Simulation summary

Within r²SCAN+rVV10 and r²SCAN, ISe2Tl5 [I4/mcm] is found to have an electron Fröhlich coupling constant of 0.872, an electron polaron binding energy E_p of 13 meV, a polaronic electron mass of 0.26 m_e, a hole Fröhlich coupling constant of 1.06, a binding energy of the hole polaron of 16 meV and a hole effective mass including the polaron correction of 0.36 m_e. Within DFT-r2SCAN, AgLa2PdZn4 [Amm2] is found to have a B_0 of 77 GPa. MgTa2Rh3Sb3 [Cc] was studied in DFT-r2SCAN, where its energy offset between the first and second valence bands equals 0.09 eV. Within DFT-r2SCAN, B2CNi2Y [I4/mmm] is found to have a ΔH_f of -0.56 eV per atom. As measured, SnV3 (Pm-3n) has a band gap of 0 eV (a metal, no gap). Within DFT-r2SCAN, SnV3 [Cmcm] (no spin) is found to have a computed electronic band gap of 0.00 eV. Within r²SCAN+rVV10, GaSe on MoSe2 is found to have an interface binding energy of 14.4 meV Å⁻², an interlayer spacing of 3.53 angstrom and an interface dipole Δ of -0.0337 eV. Within r²SCAN+rVV10, Ba6P2I3Br [C2/m] is found to have an elastic constant C44 of 25.4 GPa, an elastic constant C55 of 25.5 GPa, an elastic constant C66 of 17.4 GPa, an elastic constant C15 of -11.9 GPa, an elastic constant C25 of 11.9 GPa and an elastic constant C35 of 0.4 GPa. Within DFT-r2SCAN, FeGaTa4 [P4/mcc] is found to have a computed energy gap including spin-orbit interaction of 0.00 eV. F migration by the interstitial mechanism in TiO2 [P42/mnm] (rutile, charge -1) was studied in DFT-HSE06 (remark: In r2SCAN a form with the displaced host atom further from the guest, or the host further rearranged, lies up to 0.2 eV below the lowest compact form), where its migration energy barrier along the [0 0 1] direction equals 0.30 eV. AgBr6Co2Cs [C2/c] was studied in r²SCAN+U+rVV10, where its minimum cobalt–bromine bond distance d_min equals 2.37 angstrom, its minimum silver–bromine bond distance d_min equals 2.84 angstrom and its minimum cesium–bromine bond distance d_min equals 3.53 angstrom. Within r²SCAN+rVV10, Bi3InMnSc [P4/nmm] is found to have a ΔH_f of -0.17 eV per atom. Within DFT-r2SCAN, Fe2Pt3Pd2 [C2/m] (spins parallel) is found to have a max. atomic spin moment m_s of 3.361 μB.